Within r2SCAN, WBaTeO5F2 in P21/c is found to have a volume of 15 Å3/atom. In the lab, WBaTeO5F2 (P21/c) shows a volume of 15.17 Å³/atom (293 K, diffraction).
TiSc2N3 in P-3m1 (spin-orbit: if heavy) was studied in r2SCAN, where its r2SCAN square-wire resistivity ρ (w = 8 nm, T = 300 K, any SOC correction included) equals 33.4 uOhm cm.
The (221) surface plane of Cu2CsBr3 in Cmcm was studied in r2SCAN+rVV10, where its specific surface energy equals 0.2 J/m2.
InLuSe2 in Cm was studied in BEEF-vdW, where its heat of formation equals -1.3 eV atom⁻¹.
K2GeOS2 in C2/m was studied in r2SCAN+rVV10 shifted to the HSE06 gap, where its direct absorption edge (α = 1 μm⁻¹) equals 4.41 eV, its computed optical absorption onset relative to Eg equals 0.27 eV, its direct absorption edge (α = 10 μm⁻¹) equals 5.28 eV, its α_dir(589 nm) equals 0.00 per μm and its limiting efficiency of a 0.5-micrometre-thick solar cell based on the direct absorption spectrum equals 0.0 %.
A (101) film of Zr3Fe2Au (about 9 Å thick (on the ordered crystal's own axes), with Mn for the outermost Fe) was studied in HSE06, where its computed bandgap equals 0.0 eV.
Within HSE06, CdHgZn2Te4 in P3m1 is found to have a volume of 32 Å3/atom.
Within PET-OMAD-S (machine-learned potential), GaAu3Mg4 in R-3m (remark: without LO-TO splitting) is found to have an ω_max(Γ) of 252 cm-1.
TiAl3NiY3O12 in Ia-3 was studied in r2SCAN, where its modulus of rigidity (G) equals 93 GPa and its E equals 237 GPa.
amorphous SiO2/largely crystalline HfO2 with an oxide layer of 50% Po and 50% Ta was studied in r2SCAN with HSE06's opening (remark: a learned potential made the glass), where its computed VBM-to-CBM gap of the slab equals 3.744 eV.
Within r2SCAN shifted to the HSE06 gap, Sm3CoAlS7 in P63 is found to have an ordinary refractive index at 589 nm of 2.58 and a refractive index nc at 589 nm of 3.01.
VMoF6 in R-3 was studied in OFR2, where its magnetization M equals 0.6 μ_B/atom.
Within r2SCAN, CaSnO3 (calcium stannate) in Pnma (300 K) is found to have a median free path of the heat carriers of 36 nm, a κ-weighted median phonon speed of 3.6 km/s and a median τ of heat-carrying phonons of 8.8 ps.
Within r2SCAN+U ΔSCF, scaled to measurement, GaLuBaSe4 in Pnma is found to have an est. first 4f-to-5d transition energy of Ce(III) in absorption of 2.62 eV.
melt-quenched amorphous Fe79Si5P16 was studied in r2SCAN (remark: a learned potential made the glass), where its harmonic phonon specific heat at 100 K equals 0.250 J/(g K), its harmonic phonon specific heat at 150 K equals 0.346 J/(g K), its harmonic phonon specific heat at 200 K equals 0.398 J/(g K), its harmonic phonon specific heat at 250 K equals 0.428 J/(g K), its harmonic phonon specific heat at 300 K equals 0.446 J/(g K) and its harmonic phonon specific heat at 400 K equals 0.466 J/(g K).
An aluminum-site vacancy (V_Al) in Al3Sr3Ge2SbO14 in P321 was studied in r2SCAN with HSE06 band edges, where its ZPL of the conduction-band-to-defect transition (initial charge state -2) equals 2.26 eV, its lattice relaxation energy for electron capture by the -2 charge state equals 1.49 eV, its average phonon energy for electron capture in charge state -2 equals 53 meV, its Huang–Rhys factor S (lower bound, electron capture, q = -2) equals 28.0, its classical barrier for nonradiative electron capture in the -2 charge state equals 0.10 eV and its Eem (radiative e⁻ capture, initial charge -2) equals 0.77 eV.
Within HSE06, Au2SrF8 in I422 is found to have a high-frequency dielectric constant ε∞ of 2.32, an index of refraction (n) of 1.52, a birefringence Δn of 0.048, a R (below Eg) of 0.043 and an electronic part of the polarisability (αel) of 13.3 Å³ per formula unit.
K3EuBi2S6 in C2/m was studied in PBEsol, where its polycrystalline longitudinal sound velocity equals 3.941 km/s, its S-wave velocity of the polycrystalline material equals 2.224 km/s and its θD from elastic constants equals 247.0 K.
IrSF in P3m1 was studied in r2SCAN + SOC, where its valence-band spin-splitting energy equals 130 meV, its VB spin-splitting coefficient α equals 0.51 eV Å and its magnitude of the conduction-band spin splitting equals 440 meV.
Cd3SeS2 in Cmc21 was studied in PBEsol, where its highest zone-center phonon frequency of the computed cell equals 286.9 cm-1 and its mixing energy relative to CdS and CdSe in the P63mc structure equals 1.933 meV atom⁻¹.
AlAg5F8 in I-4 was studied in r2SCAN, where its conduction-band effective mass equals 0.55 m_0.
Pt2RhTa3 in P4/mmm was studied in LAK, where its N(E) within ~0.4 eV of EF equals 0.588 states/eV per atom.
The (10-1) surface plane of Ti4Gd2O11 in C2/c (top layer O, then O and Gd) was studied in r2SCAN, where its specific surface energy equals 0.9 J/m2.
Pd12Ag6Se in R-3 was studied in r2SCAN, where its heat of formation equals 0.0 eV atom⁻¹.